First-principles data

r²SCAN+rVV10 with HSE06 band edges run on MgO(100) on ScAuSn(100) finished: valence offset (film less substrate) = -3.18 eV, conduction offset (film less substrate) = 3.36 eV
r2SCAN run on Sr2AgIn3Ga4 (P-4m2, #115) finished: mean Bader basin volume (Sr) = 20.7 Å³, mean Bader basin volume (Ag) = 24.5 Å³, mean Bader basin volume (In) = 26.9 Å³, mean Bader basin volume (Ga) = 23.4 Å³
HSE06+BSE run on Kr (P6_3/mmc, #194), at a pressure of 1 GPa finished: binding energy of the lowest direct exciton = 1.437 eV, energy of the lowest bright exciton = 7.317 eV, refractive index at 589 nm with excitons = 1.564 [lab value: Kr (solid, Fm-3m) at ambient pressure: exciton binding energy 1.5 eV (Frenkel exciton, gap minus lowest exciton energy), refractive index 1.346 (at 546.1 nm, solid at the triple point)]
r²SCAN+SOC run on Ba5Ca (P-62m, #189) finished: volume = 61.4 Å³/atom
HSE06 run on C10H16Li4N2O10 (P-1, #2) finished: theoretical band gap = 6.09 eV
r²SCAN+rVV10 run on C13H13ClN2O (P-1, #2) finished: mean Bader charge (C) = 0.11 e, mean Bader charge (H) = 0.25 e, mean Bader charge (O) = -1.25 e, mean Bader charge (N) = -1.35 e, mean Bader charge (Cl) = -0.77 e
r2SCAN run on ScPd6In5 (Cmmm, #65) finished: unscreened plasma energy of free electrons = 5.34 eV, least unscreened plasma energy over polarisations = 4.86 eV, lowest plasmon = 11.87 eV, plasmonic quality −ε1/ε2 at 633 nm = 0.29, sunlight absorbed by an opaque piece = 36 %, daylight through a 10 nm film = 32 %
r²SCAN+rVV10 run on CuTe(001) on TiSi(210) finished: work of separation = 0.485 J/m², shortest distance across = 2.85 Å, contact potential = -0.109 eV
r²SCAN+rVV10 run on Cs2S2 (P4_12_12, #92) finished: distance to the next valence band = 0.00 eV
r2SCAN run on CuInHfS3 (P2_1/m, #11) finished: quadrupole coupling size (In) = 37.4 MHz, highest NQR line (In) = 5.98 MHz, field gradient Vzz (Hf) = -6.08 ×10²¹ V/m², field gradient's asymmetry (Hf) = 0.73, quadrupole coupling size (Hf) = 496 MHz, highest NQR line (Hf) = 100 MHz
r²SCAN with HSE06 band edges run on cristobalite-type BAsO4, B vacancy (remark: further charges may be stable) finished: unpaired electrons (charge +2) = 1, unpaired electrons (charge +1) = 0.00, unpaired electrons (charge 0) = 1, unpaired electrons (charge -2) = 1, unpaired electrons (charge -3) = 0.00
r2SCAN run on Hg2Ge2AsP3 (C2), at 600 K finished: lattice thermal conductivity within one 100 nm grain (a) = 0.67 W/(m K), lattice thermal conductivity within one 100 nm grain (b) = 0.62 W/(m K), lattice thermal conductivity within one 100 nm grain (c) = 0.65 W/(m K)
r2SCAN run on MgZnO2 (P3m1, #156) finished: energy above hull = 89 meV/atom, cohesive energy = 4.43 eV/atom, density = 4.73 g/cm³
r2SCAN run on Sc6Ge2As3Te (C2/m, #12) finished: states at the Fermi level per eV per atom of its element (Te 5p) = 0.087
r²SCAN-L run on Cu2SiS3 (Cmc2_1, #36) finished: volume = 17.5 Å³/atom
r2SCAN run on LaRe4GeSi (Amm2, #38) finished: resistivity times mean free path along worst axis = 52.4 ×10⁻¹⁶ Ω m²
LDA run on Sc3GeSe2 (Immm), -1.5% uniaxial strain along [100] finished: volume = 19.2 Å³/atom
r²SCAN + SOC run on Tl3TaS4 (I-43m, #217), hole transport finished: highest power factor over relaxation time (300 K) = 27 ×10¹⁰ W/(m K² s), highest power factor over relaxation time (600 K) = 43 ×10¹⁰ W/(m K² s), highest power factor over relaxation time (900 K) = 52 ×10¹⁰ W/(m K² s)
PBEsol, at 300 K with vibrations run on TbB3O6 (C2/c) finished: volume at 300 K with vibrations by PBEsol = 9.66 Å³ per atom [lab value: volume 9.72 Å³/atom (293 K, diffraction)]
r2SCAN run on LaRuIrGe2 (I-4m2, #119) finished: elastic constant (C11) = 254 GPa, elastic constant (C12) = 103 GPa, elastic constant (C13) = 83.0 GPa, elastic constant (C33) = 185 GPa, elastic constant (C44) = 80.1 GPa, elastic constant (C66) = 104 GPa
r2SCAN run on AgScHfS4 (Imma, #74) finished: electronic permittivity = 7.66, ionic permittivity = 12.7, refractive index = 2.77, birefringence = 0.072, reflectance below the gap = 0.220, electronic polarisability = 25.2 Å³ per formula unit
r²SCAN+rVV10 with HSE06 band edges run on HfSeS/WSeS van der Waals heterostructure (remark: this method failed a lab check: barrier for holes) finished: hole barrier from the lower sheet into the upper = 0.232 eV
HISS run on (100) Au5In2 surface (C2/c, #15), thickness t = 13.1 Å (remark: doubtful: it includes the strain energy of another functional's geometry) finished: surface energy = 0.91 J/m2
N12 run on AgCuHgGeTe4 (C2, #5), C2-type ordering finished: density of states within about 0.4 eV of the Fermi level = 0.382 states/eV per atom
r²SCAN+rVV10 shifted to the HSE06 gap run on CdZnTe2 (P3m1, #156) finished: refractive index at long wavelengths = 2.69, electronic permittivity = 7.23, refractive index at 589 nm = 2.98, birefringence at long wavelengths = 0.044, birefringence at 589 nm = 0.137, onset of direct absorption at 1 per μm = 1.79 eV
HSE06 run on Ag2CO3 (P2_1/m, #11), +1.5% biaxial strain in (010), no Poisson relaxation finished: lowest optical phonon at the zone centre (negative if imaginary) = 13.37 cm⁻¹
r²SCAN with HSE06 band edges run on RbIn5S8 (C2/m), Mg on In's site, site 2d at 0 0.5 0.5, in the growth that favours it most finished: formation energy with Fermi level in mid gap = 0.57 eV
r²SCAN + SOC run on MnO2 (Fd-3m, #227) finished: spin magnetisation = 1.06 T
r2SCAN run on Sr5Ga2 (C2/c, #15) finished: magnetic moment = 0.00 μB/atom
r2SCAN run on In40O60 glass (at.%), S replacing O, mean of the individual site values (remark: the same calculation in HSE06 failed its lab check; a learned potential made the glass) finished: transition level above valence band (+2/+1) = 1.50 eV, transition level above valence band (+1/0) = 0.41 eV, transition level above valence band (+2/0) = 0.96 eV
HSE06+D3 run on Cs3Li2CuTe3 (Pmmn, #59) finished: theoretical band gap = 2.22 eV
r2SCAN run on (010) TeO3 surface (Pnna, #52), terminated by a half layer of O over O and Te, from the bulk band edges finished: surface ionization energy = 9.60 eV